Calculations on orthorhombic Co8NiGe [Cmmm] (double counting: fixed, bands: r2scan, kelvin: 600) with r²SCAN+DMFT at 600 K with a fixed double counting, paramagnetic yield a DMFT spectral gap in the paramagnetic state of 0.0 eV, a maximum single-axis long-lived local moment of the paramagnetic phase from DMFT of 0.54 Bohr magnetons and a highest DMFT-calculated instantaneous local moment along the quantization axis of 1.54 Bohr magnetons. Calculations on monoclinic CoPt2 [Cm] with r²SCAN yield an average partial charge on cobalt by Bader partitioning of 0.59 e and an average partial charge on platinum by Bader partitioning of -0.30 e. With HSE06 + spin-orbit coupling, we obtain for rhombohedral AlSnSe [R-3m] a Seebeck coefficient Sa of the undoped material at 900 K of -27 μV/K, a Sc (undoped, 600 K) of -64 μV/K and a Sc (undoped, 900 K) of -91 μV/K. Calculations on monoclinic WP4 [C2/c] with r²SCAN yield a total magnetic moment per atom of 0.00 μB/atom. Calculations on tetragonal CaYMo2O8 [I-4] with r²SCAN+U yield a single-crystal elastic constant C11 of 207 GPa, a single-crystal elastic constant C12 of 107 GPa, a single-crystal elastic constant C13 of 57.7 GPa, a single-crystal elastic constant C33 of 159 GPa, a single-crystal elastic constant C44 of 35.5 GPa and a single-crystal elastic constant C66 of 32.0 GPa. Calculations on orthorhombic CaPd3Ge [Imma] with r²SCAN-L (remark: doubtful: it includes the strain energy of another functional's geometry) yield an E_form of -0.57 eV atom⁻¹. Calculations on monoclinic BaPbSn2Se4 [P2/m] with HSE06 yield a computed band-gap energy of 0.74 eV. With r²SCAN+rVV10, we obtain for monoclinic ScInS3 [P2_1/m] (at 300 K) a cubic force at classical thermal amplitudes (% of harmonic) of 19, a percentage of the inverse lifetime of heat-carrying phonons due to four-phonon collisions of 26 and a percentage contribution of tunneling to thermal conductivity of 10. With r²SCAN, we obtain for AgZn2Al2 [R-3m] an ε″ (interband, 0.5 eV) of 78, an ε″ (interband, 0.75 eV) of 129, an ε″ (interband, 1 eV) of 111, an ε″ (interband, 1.25 eV) of 90, an ε″ (interband, 1.5 eV) of 54 and an ε″ (interband, 2 eV) of 24. Calculations on gillespite I (BaFeSi4O10) with revPBE yield an E_form of -2.48 eV atom⁻¹. With r²SCAN, we obtain for the (110) tetragonal Be2GeSiN4 surface [I-4] (terminated by BeGeN2 over BeSiN2, from the bulk band edges) a surface electron affinity of 2.67 eV. With r²SCAN, we obtain for tetragonal Sc5GaS4 [I4/m] a g(EF) of 0.34 per eV per atom. With r²SCAN with independent particles and HSE06's gap, where absorption reaches 1 per μm, we obtain for ZnGe4Se5 [R3m] (remark: by direct transitions alone, 0.44 eV above the indirect gap) an optical absorption edge taken at α = 1 μm⁻¹ of 1.40 eV. Calculations on Li9NSe3 [Pm-3m] (on the lattice of Li9NS3) with HSEsol yield a computed band-gap energy of 3.08 eV. In the lab, LuCuSi (P63/mmc) shows a volume of 17.33 Å³/atom (diffraction). With WC, we obtain for hexagonal LuCuSi [P6_3mc] a volume of 16.7 Å³ per atom. Calculations on the (010) surface of AgGaSe2 [Pmn21] (ending in Se over Ag) with r²SCAN+rVV10 yield a displacement of surface selenium atoms away from the middle of the slab of 0.16 Å. Calculations on tetragonal RbK2PtO4 [I-4m2] with r²SCAN yield a CBM effective mass of 7.70 m_0. With r²SCAN with HSE06 band edges, we obtain for substitutional Eu on the Ca site (Eu_Ca) in monoclinic Ca3Ga2P4 [C2/c] (site 4e at 0 0.1 0.25) a (+1/0) defect level above the top of the valence band of 0.17 eV and a (+1/0) defect level below the bottom of the conduction band of 1.51 eV. With HSE06, we obtain for a native Hf interstitial (Hf_i) in tetragonal HfZr3O8 [I-42m] (remark: further charges may be stable) a (+4/+3) defect level above the top of the valence band of 3.86 eV, a (+4/+3) defect level below the bottom of the conduction band of 1.98 eV, a (+3/+2) defect level above the top of the valence band of 4.00 eV, a (+3/+2) defect level below the bottom of the conduction band of 1.84 eV, a (+2/+1) defect level above the top of the valence band of 4.44 eV and a (+2/+1) defect level below the bottom of the conduction band of 1.40 eV. With r²SCAN, we obtain for tetragonal TiTa5Mn4 [P4/mmm] a real relative permittivity (n² − k²) at 633 nm of 12 and an Im(ε) at 633 nm of 31. Calculations on monoclinic AgP2 [P2_1/c] with r²SCAN yield a mean Bader atomic volume of silver of 20.1 Å3 and a mean Bader atomic volume of phosphorus of 18.4 Å3. Calculations on trigonal Th2N2S [P-3m1] (at 300 K) with r²SCAN yield a Λ_median of heat-carrying phonons of 73 nm, a median phonon group velocity (heat-carrying modes) of 2.3 km/s and a median relaxation time τ of the heat carriers of 32 ps. Calculations on substitutional N on the O site (N_O) in orthorhombic Sr2ZnPdO5 [Cmc2_1] (site 4a at 0 0.27 0.03) with r²SCAN with HSE06 band edges yield a (+1/0) defect level above the top of the valence band of 0.30 eV, a (+1/0) defect level below the bottom of the conduction band of 1.62 eV, a (0/-1) defect level above the top of the valence band of 1.71 eV and a (0/-1) defect level below the bottom of the conduction band of 0.21 eV. With PBEsol, we obtain for the (100) tetragonal YCoSb2 surface [P4/nmm] (8.5 Å film) a work function of 3.97 eV.